Within r2SCAN, monoclinic BiGdBa2O6 (space group C2/m) is found to have a VB1–VB2 splitting in the spin channel of the VBM of 0.01 eV. monoclinic PdAgTe4 (space group C2/m) was studied in r2SCAN+rVV10, where its Pd–Te nearest-neighbor distance equals 2.66 Å and its Ag–Te nearest-neighbor distance equals 2.76 Å. Within r2SCAN+rVV10, monoclinic InBeKF4 (space group P21/m) is found to have a computed band gap Eg of 1.4 eV. Within r2SCAN+rVV10 shifted to the HSE06 gap, cubic MgLu2Se4 (space group Fd-3m) is found to have a direct-transition absorption coefficient α(589 nm) of 0.00 per μm and an ideal solar cell efficiency for a 0.5 μm thick absorber with direct absorption only of 3.3 %. Within HSEsol, tetragonal In2Ni2Sr (space group I4/mmm) is found to have a lowest optical phonon frequency at Γ (imaginary shown as negative) of 95.66 1/cm. monoclinic RuGd2LiO6 (space group P21/c) was studied in r2SCAN, where its density equals 7.47 g/cc, its E_compound − E_competing phases equals -19 meV atom⁻¹ and its energy of cohesion equals 5.97 eV atom⁻¹. 3R-CuLaO2 was studied in WC, where its volume equals 18 A^3/atom. Experiment gives it a volume of 18.10 Å³/atom (diffraction). tetragonal calcium fluoride hydride (CaHF) (space group P4/nmm) was studied in RPA@r2SCAN, where its configurational energy (F-43m ordering taken as zero) equals -4.871 meV atom⁻¹.